| crystal | symmetry | case | functional | remark | result | observed |
|---|---|---|---|---|---|---|
| SrBe2N2 | I4/mcm | - | DD-r2SCANH with spin-orbit coupling | - | DD-r2SCANH minimum direct gap minus fundamental gap 0.12 eV | - |
| tetragonal AuI₂Br | I4/mcm | - | r2SCAN+rVV10 | - | atomic volume 36 Å3/atom | - |
| orthorhombic Li₂FeTe₂ | Ibam | - | r2SCAN+rVV10 | - | calculated E_g^dir 0.96 eV | - |
| PbHgO2 | C2/c | - | HSE | - | calculated band gap 2.5 eV | - |
| trigonal Hg₃ScOF₇ | P3m1 | - | r2SCAN+D4 | - | ρ 7.38 g/cm³; formation energy with respect to competing phases 120 meV/atom | - |
| Ge2Si | I41/amd | +1% biaxial strain in the (001) plane | Tersoff (force field) | - | E_strained − E_unstrained 2.053 meV/atom; direction-averaged in-plane stress σ_ip (positive for tension) 1.497 GPa | - |
| CsCu2S2 | I4/mmm | - | r2SCAN+rVV10 | - | lowest of the three principal plasma energies 1.12 eV; α_sol (flat surface) 72 %; −Re(ε)/Im(ε) at a wavelength of 1064 nm 0.00; reflectance at 1064 nm 52 %; light transmittance τ_v of a layer of thickness 10 nm under daylight illumination 69 %; polarization-dependent reflectance difference (1064 nm) 62 points | - |
| orthorhombic Hg₃Sb | Pmmm | - | GGA-PBEsol | without LO-TO splitting | ω_max(Γ) 129 cm⁻¹ | - |
| ZrAl3 | - | (100) film, about 8 Å thick | LDA (VWN) | - | density of states within about 0.2 eV of the Fermi energy 0.699 states/eV per atom | - |
| cubic MgNi₆Sb | Fm3̄m | hydrogen in an interstitial position (Hᵢ) | r²SCAN | - | E_b of one added H atom 0.40 eV; ΔV_rel(H_i) 1.5 Å³; net cell magnetic moment change ΔM for one added H atom -1.12 μB | - |
| cubic perovskite AgMgF₃ | - | - | r2SCAN with independent particles and HSE06's gap, at 589 nm | - | birefringence Δn at 589 nm for a photon energy below the direct gap 0.000; refractive index at 589 nm (for photon energies below the direct gap) 1.58 | - |
| hexagonal NiAl | P6̄m2 | - | PET-OMat-S (machine-learned potential) | - | atomic volume 13 Å3/atom | NiAl (Pm-3m): volume = 11.96 Å³/atom (diffraction) |
| cubic Laves phase LaPt₂ | - | - | GGA-PBEsol | - | lowest zone-centre optic mode frequency (negative when imaginary) 59.21 cm⁻¹; electron-phonon coupling constant λ 0.202; 300 K electron mean free path 9.592 nm | - |
| hexagonal Rb₅Tl₂In₂I₉ | P6̄m2 | - | r²SCAN | - | ρ 4.29 g/cm³; formation energy with respect to competing phases 22 meV/atom; atomization energy per atom 2.56 eV/atom | - |
| Rb2O2 | Immm | - | HSE | - | calculated E_g^dir 3.56 eV | - |
| trigonal HeTi₈ | P3m1 | treated as non-magnetic | r²SCAN | - | ΔH_f 0.3 eV/atom | - |
| (100)-oriented orthorhombic LaPd₂Ga surface | Pnma | - | r²SCAN | - | specific surface energy 1.2 J m-2 | - |
| γ′-NbCo₃ | - | - | r²SCAN | - | bulk modulus 236 GPa | - |
| CuAu-ordered GaAlAs₂ | P4̄m2 | uniaxial strain ε = -0.8% along [001] | GGA-PBEsol | - | bulk modulus 72 GPa | - |
| rhombohedral Li₃Mn₂In₃O₈ | R3m | double counting: following, kelvin: 600 | PBEsol+DMFT at 600 K, paramagnetic | - | paramagnetic DMFT band gap 2.1 eV; maximum single-axis long-lived local moment of the paramagnetic phase from DMFT 4.8 μB; largest equal-time local moment ⟨m_z²⟩^(1/2) from dynamical mean-field theory (DMFT) 4.82 μB | - |
| hexagonal TiNbN₂ | P6̄m2 | pressurized to 4 GPa | rSCAN | - | calculated band gap 0.0 eV | - |
| trigonal InGa₃Se₄ | P3m1 | -1.5% (0001) biaxial strain | PBEsol+D3 | - | calculated band gap 0.9 eV | - |
| monoclinic TlCl₃ | C2/m | - | r2SCAN+rVV10 | - | ρ 4.66 g/cm³; formation energy with respect to competing phases -95 meV/atom; atomization energy per atom 2.51 eV/atom | density = 4.7 g/cm³ (monoclinic), cohesive energy = 2.23 eV per atom (heats of formation) |
| petedunnite (CaZnSi₂O₆) | - | - | r²SCAN | - | bulk modulus 118 GPa | bulk modulus = 109.6 GPa (single crystal, high-pressure single-crystal X-ray diffraction) |
| ZrS2 | P-3m1 | sheet, 5 layers | DFT-LDA | - | energy of cleavage 0.2 J m-2 | - |
| NaTaSeF4 | Pm | - | r2SCAN+rVV10 | - | ΔH_f -2.8 eV/atom | - |
| (111)-oriented cubic Al surface | Fm3̄m | 11.7 Å thick layer | r²SCAN | - | workfunction 4.2 eV | work function = 4.26 eV ((111) face) |
| orthorhombic Au₄In₃Sn | Pmm2 | - | r²SCAN | - | ΔH_f -0.2 eV/atom | - |
| Rb2Au3SiAs | R3m | - | r2SCAN+rVV10 | - | ρ 7.40 g/cm³; atomization energy per atom 3.35 eV/atom; density of states at the Fermi energy 0.07 per eV per atom | - |
| cubic Ag₃Rh | Pm3̄m | - | GGA-PBE | doubtful: it includes the strain energy of another functional's geometry | ΔE_mix vs. Fm3̄m Rh and Fm3̄m Ag 227.6 meV/atom | - |
| tetragonal HfO₂ | - | - | GGA-PBE | without LO-TO splitting | ω_max(Γ) 660 cm⁻¹ | HfO2 (P21/c): highest zone-centre phonon = 773 cm⁻¹ (Raman scattering) |
| K4Cu11Se13 | I-42m | - | r2SCAN+rVV10 | - | ρ 4.99 g/cm³; atomization energy per atom 3.43 eV/atom; density of states at the Fermi energy 0.412 per eV per atom | - |